CsCl-type TiFe: theory against experiment

Volume
- expt.: 13.18 Å³/atom (diffraction)
- calculated, BLYP: 13.3 Å³/atom
- calculated, revTPSS: 12.49 Å³/atom
- calculated, PET-OMat-S (machine-learned potential): 12.88 Å³/atom
- calculated, r2SCAN: 12.68 Å³/atom
- calculated, AM05: 12.37 Å³/atom
- calculated, EAM (force field): 14.07 Å³/atom
- calculated, BEEF-vdW: 12.95 Å³/atom
- calculated, B3LYP: 12.93 Å³/atom
- calculated, SevenNet-l3i5 (machine-learned potential): 12.91 Å³/atom
- calculated, WC: 12.47 Å³/atom
- calculated, LDA: 12.02 Å³/atom
- calculated, r2SCAN+rVV10: 12.58 Å³/atom
- calculated, PBE: 12.89 Å³/atom
- calculated, PBEsol: 12.36 Å³/atom

Entropy at 300 K
- expt.: 52.7 J/(mol K) (standard entropy)
- calculated, PET-OMAD-S (machine-learned potential): 49.68 J/(K mol TiFe)
- calculated, PBEsol: 48.28 J/(K mol TiFe)

Band gap
- expt.: 0 eV (CsCl type, a metal, no gap)
- calculated, revPBE: 0.00 eV
- calculated, SCAN: 0.00 eV
- calculated, RPBE: 0.00 eV
- calculated, PBE: 0.00 eV
- calculated, PW91: 0.00 eV
- calculated, LDA (VWN): 0.00 eV
- calculated, r2SCAN+rVV10: 0.00 eV
- calculated, r2SCAN: 0.00 eV
- calculated, LDA: 0.00 eV
- calculated, WC: 0.00 eV
- calculated, TPSS: 0.00 eV
- calculated, rSCAN: 0.00 eV
- calculated, AM05: 0.00 eV
- calculated, PBEsol: 0.00 eV